DFT results

| Compound | Space group | Case | measured | Functional | Remark | Theoretical smallest direct gap [eV] |
|---|---|---|---|---|---|---|
| SrBeSbH | P3m1 | (112̄0) facet, thickness t = 12.6 Å | - | HISS+SOC | - | 2.221 |
| Cd3AsBr3 | Pm | - | - | r²SCAN | - | 1.179 |
| RbMgBiCl₆ | P312 | - | - | PBEsol | - | 4.063 |
| HfSnO₄ | Pmn2₁ | - | - | TASK | - | 2.500 |
| Cu₂TiSeTe₂ | Cmc2₁ | - | - | BEEF-vdW | doubtful: the gap is so narrow that the bands may be crossed or inverted | 0.134 |
| C₁₄H₄Te₁₂ | P1̄ | - | - | HSEsol | - | 1.042 |
| ordered Ga₀.₆Al₀.₄As | I4̄m2 | uniaxial ε_[100] = +3%, ε⊥ = 0 | Ga0.6Al0.4As (alloy, F-43m): band gap 1.92 eV (film, 296 K, band-edge photoluminescence peak energy, composition by AES) | HSE06 | doubtful: the k-mesh, or the interpolation on it, may be too coarse | 1.548 |
| orthorhombic FeTe₂ | - | - | - | HSE06 | - | 1.440 |
| chalcopyrite ZnSiAs₂ | - | at p = 3 GPa | ZnSiAs2 (I-42d) at ambient pressure: smallest direct gap 2.13 eV (300 K, A transition, electroreflectance) | TASK | - | 1.837 |
| cubic PbHfO₃ | - | - | PbHfO3 (perovskite, Pbam): band gap 3.4 eV (optical measurement) | r2SCAN50 | - | 6.222 |
| ordered Sc₀.₅Al₀.₅N | P4mm | - | - | LDA | - | 0.176 |
| ordered Ba₀.₅Sr₀.₅As | P6̄m2 | - | - | LC-ωPBE | - | 5.742 |